CaCuAs2O7 [P2_1/c, monoclinic]; DFT (r2SCAN); formation energy: -1.7 eV per atom
SrRuGa6 [P4/mmm, tetragonal], Ru-99 Mossbauer data; DFT (r2SCAN); isomer shift against Ru metal (Ru): -0.33 mm/s; quadrupole coupling (Ru): 0.09 mm/s; field gradient Vzz (Ru): 1.14 ×10²¹ V/m²; field gradient's asymmetry (Ru): 0.00
MoSe3 [P1]; r²SCAN+rVV10; formation energy: -0.6 eV per atom
CsY(BH4)4 [I4_1/a, tetragonal]; DFT (r2SCAN) (remark: has imaginary modes); most imaginary phonon frequency: -133 cm-1; highest phonon frequency: 2586 cm-1
YInO3 [R-3c, rhombohedral], p-type carriers; r²SCAN+SOC; Seebeck coefficient at 900 K (doping 1e+18 per cm³): 827 μV/K; Seebeck coefficient at 900 K (doping 1e+19 per cm³): 629 μV/K; Seebeck coefficient at 900 K (doping 1e+20 per cm³): 431 μV/K; Seebeck coefficient at 900 K (doping 1e+21 per cm³): 233 μV/K
β-Sn; DFT (r2SCAN); plasma energy: 9.1 eV; root mean square Fermi speed: 1.40 ×10⁶ m/s; states of both spins at Fermi level: 0.44 per eV per atom; electron phonon coupling lambda: 0.78; transport electron phonon coupling: 0.76; phonon energy below which half of the transport coupling lies: 9.9 meV [observed: electron–phonon coupling constant 0.72 (inversion of superconducting tunnelling spectra)]
CuRuF6 [P-1, triclinic]; DFT (r2SCAN); mean on site force constant (Cu): 197 N/m; mean on site force constant (Ru): 675 N/m; mean on site force constant (F): 144 N/m
Ca2Ag2Sn3 [Cmcm, orthorhombic]; DFT (r2SCAN); resistivity times mean free path along worst axis: 45.7 ×10⁻¹⁶ Ω m²
MnPt2Zn [P4/mmm, tetragonal]; DFT (r2SCAN); plasma frequency: 5.18 eV; rms Fermi velocity: 7.57 ×10⁵ m/s; resistivity times mean free path: 14.5 ×10⁻¹⁶ Ω m²; lowest plasma frequency: 4.67 eV; highest plasma frequency: 6.08 eV; resistivity times mean free path along best axis: 11.1 ×10⁻¹⁶ Ω m²
YbThGe2O7 [C2, monoclinic]; DFT (r2SCAN); field gradient Vzz (Th): -46.4 ×10²¹ V/m²; field gradient's asymmetry (Th): 0.92; quadrupole coupling size (Th): 3492 MHz; highest NQR line (Th): 937 MHz; field gradient Vzz (Ge): 6.13 ×10²¹ V/m²; field gradient's asymmetry (Ge): 0.15
Y10In3Sn3 [P-62m, hexagonal]; DFT (r2SCAN); field gradient Vzz (In): 13.7 ×10²¹ V/m²; field gradient's asymmetry (In): 0.10; quadrupole coupling size (In): 255 MHz; highest NQR line (In): 42.5 MHz; field gradient Vzz (Sn): 12.0 ×10²¹ V/m²; field gradient's asymmetry (Sn): 0.12
La3Pd4Si4 [Immm, orthorhombic]; r²SCAN+SOC; calculated band gap: 0.0 eV [observed: band gap 0 eV (a metal, no gap)]
Y3Co2In [P4/mmm]; DFT (r2SCAN); plasma frequency: 3.75 eV; rms Fermi velocity: 5.16 ×10⁵ m/s; resistivity times mean free path: 19.6 ×10⁻¹⁶ Ω m²; lowest plasma frequency: 3.13 eV; highest plasma frequency: 4.02 eV; resistivity times mean free path along best axis: 16.7 ×10⁻¹⁶ Ω m²
LaMg2TaN4 [Pmn2_1, orthorhombic]; DFT (r2SCAN); elastic constant (C11): 201 GPa; elastic constant (C12): 111 GPa; elastic constant (C13): 109 GPa; elastic constant (C22): 133 GPa; elastic constant (C23): 73.8 GPa; elastic constant (C33): 170 GPa
LaCoSi [P4/nmm, tetragonal]; r²SCAN+rVV10; vibrational free energy (50 K): 38 meV/atom; vibrational free energy (100 K): 35 meV/atom; vibrational free energy (200 K): 19 meV/atom; vibrational free energy (298 K): -7 meV/atom; vibrational free energy (600 K): -128 meV/atom; vibrational free energy (1000 K): -347 meV/atom
Pr2O3 [Ia-3, cubic]; DFT (r2SCAN); electron Frohlich coupling: 1.96; electron polaron binding: 131 meV; electron polaron mass: 0.81 m_e; mean longitudinal polar phonon: 65 meV
TlClO3 [R3m, rhombohedral]; DFT (r2SCAN); highest phonon frequency: 994 cm-1; highest longitudinal phonon frequency at gamma: 994 cm-1; mean phonon frequency: 341 cm-1; Debye temperature of the mean phonon frequency: 654 K; widest phonon gap: 312 cm-1; zero point energy: 63.4 meV/atom
Na5NiO2(CO3) [Pmm2, orthorhombic]; r²SCAN+U; energy above hull: 53 meV/atom; density: 2.49 g/cm³
AlN [P4_2/mnm, tetragonal], +3% [110] uniaxial strain; PET-MAD-S 1.6 (machine-learned potential); energy relative to the unstrained cell: 8.780 meV/atom; uniaxial stress, positive in tension: 8.712 GPa
AgCd2InS4 [I-42m, tetragonal], at 300 kelvin; r²SCAN+rVV10; frequency below which heat is carried (50%): 28 cm-1; frequency below which heat is carried (90%): 93 cm-1
Y2C electride [R-3m, rhombohedral]; r²SCAN+D4; formation energy: -0.4 eV per atom
KTcCl3 [C2/c, monoclinic]; r²SCAN and r²SCAN+rVV10; static dielectric constant: 9
Y2Fe2Rh3B4 [Fmmm, orthorhombic]; DFT (r2SCAN); formation energy: -0.6 eV per atom
C14H24LiP [P-1, triclinic]; r²SCAN+rVV10; energy above hull: 101 meV/atom; cohesive energy: 4.35 eV/atom; density: 1.13 g/cm³
ZrO2 [C2/m, monoclinic]; DFT (r2SCAN); mean electron effective mass: 1.50 electron masses
LiSr3BiO6 [C2/c]; DFT (r2SCAN); field gradient Vzz (Li): 0.108 ×10²¹ V/m²; field gradient's asymmetry (Li): 0.53; quadrupole coupling size (Li): 0.105 MHz; highest NQR line (Li): 0.055 MHz; field gradient Vzz (Bi): 1.83 ×10²¹ V/m²; field gradient's asymmetry (Bi): 0.61
Al5As4Sb [I-4, tetragonal]; DFT (PBEsol); long-wavelength refractive index (mean over directions): 3.195
Ni5PdPt4 [P4/mmm, tetragonal]; DFT (r2SCAN) (remark: metallic, and in good metals electrons carry most of the heat); bulk over shear modulus: 2.35; longitudinal sound speed: 4.82 km/s; transverse sound speed: 2.51 km/s; mean sound speed: 2.81 km/s; Debye temperature: 355 K; minimum lattice thermal conductivity: 0.99 W/(m K)
Rb2YSbTe4 [P2/m]; PET-OMat-S (machine-learned potential); bulk modulus: 25 GPa
Mo (110)/BaO-terminated cubic perovskite-structured BaZrO3 (001); r²SCAN+rVV10 with HSE06 band edges (remark: the interface didn't stay intact); electron barrier: 1.31 eV
La6NiZn5 [Immm, orthorhombic]; DFT (r2SCAN); field gradient Vzz (Ni): -1.96 ×10²¹ V/m²; field gradient's asymmetry (Ni): 0.56; quadrupole coupling size (Ni): 7.67 MHz; highest NQR line (Ni): 4.03 MHz
Ba4Ag3Au [Pmm2, orthorhombic]; DFT (r2SCAN); plasma frequency: 3.56 eV; rms Fermi velocity: 4.84 ×10⁵ m/s; resistivity times mean free path: 19.9 ×10⁻¹⁶ Ω m²; lowest plasma frequency: 2.67 eV; highest plasma frequency: 4.30 eV; resistivity times mean free path along best axis: 13.9 ×10⁻¹⁶ Ω m²